Computed values

We ran r2SCAN on orthorhombic CrVO4 [Cmcm] and found that its largest local moment is 2.34 μB, its magnetization is 0.00 T and its E(lowest non-FM order) − E(FM) is -17 meV per magnetic atom. Experiment gives it an ordered moment of 2.1 μB (powder, for Cr, 4.2 K, low-resolution neutron diffraction). We ran r2SCAN on CaSc3Pd4 [P4/mmm] (remark: metallic, and in good metals electrons carry most of the heat) and found that its Pugh's ratio B/G is 2.63, its longitudinal acoustic velocity is 4.65 km s⁻¹, its shear-wave speed cs is 2.33 km s⁻¹, its Debye sound velocity vD is 2.62 km s⁻¹, its Debye characteristic temperature is 293 K and its κ_min is 0.73 W m⁻¹ K⁻¹. We ran GFN1-xTB (tight binding) on BAl4P4As [I-4] and found that its incompressibility is 80 GPa. When Pb3O4 [Pbam] is calculated with M06-SX, the computed min. direct gap is 2.775 eV. When Ni2InSe3 [P-3m1] is calculated with r2SCAN (remark: metallic, and in good metals electrons carry most of the heat), the Pugh's ratio B/G is 1.98, the longitudinal acoustic velocity is 3.93 km s⁻¹, the shear-wave speed cs is 2.16 km s⁻¹, the Debye sound velocity vD is 2.41 km s⁻¹, the Debye characteristic temperature is 269 K and the κ_min is 0.64 W m⁻¹ K⁻¹. When Na2MoF6 [P42/mnm] is calculated with r2SCAN+U, the magnetization M is 0.22 μB/atom. When CuNbO3F [P-1] (600 K) is calculated with r2SCAN, the single-grain lattice thermal conductivity κl (a axis, 100 nm grain) is 3.5 W m⁻¹ K⁻¹, the lattice thermal conductivity along the b axis within a single 100 nm grain is 2.3 W m⁻¹ K⁻¹ and the c-axis κph within one 100 nm crystallite is 3.6 W m⁻¹ K⁻¹. When a nearest-neighbor Au_Si–Fe_i pair in Si is calculated with HSE06, the M_tot (q = +1) is 2 μB. When Nb4ZrFe5 [P4/mmm] (P = 6 GPa) is calculated with r2SCAN, the cell parameter a is 3.061 Å, the calculated density is 8.536 g/cm^3, the average distance from each atom to its closest neighbor is 2.635 Å and the average Nb-site bond length (8 nearest neighbors) is 2.635 Å. We ran isotropic Eliashberg theory in r2SCAN on HfZrN2 [P4/mmm] and found that its superconducting Tc within the isotropic approximation to Eliashberg theory is 12.9 K. We ran r2SCAN+rVV10 on CuMn2NbO6 [R3] and found that its magnetization M is 0.20 μB/atom. When Pt(SO4)2 [C2/m] is calculated with r2SCAN+rVV10, the C11 is 24.2 GPa, the C12 is 14.8 GPa, the C13 is 11.9 GPa, the C22 is 20.1 GPa, the C23 is 18.2 GPa and the C33 is 127 GPa. We ran r2SCAN on Y3Rh2Cu [P-3m1] and found that its incompressibility is 101 GPa. When RbV4Cl11 [Pmma] is calculated with r2SCAN+U+rVV10, the minimum V–Cl interatomic distance is 2.40 Å and the minimum Rb–Cl interatomic distance is 3.53 Å. When melt-quenched amorphous Te-Sb (16 at.% Sb, balance Te) is calculated with r2SCAN+rVV10 (remark: a learned potential made the glass; this method failed its lab check; its conductivities tend to be low), the Allen-Feldman thermal conductivity at room temperature is 0.154 W m⁻¹ K⁻¹ and the thermal diffusivity α at room temperature is 0.137 mm²/s. We ran r2SCAN+rVV10 on LiMgSbO4 [P4122] (ISPIN = 1) and found that its computed band-gap energy is 3.77 eV.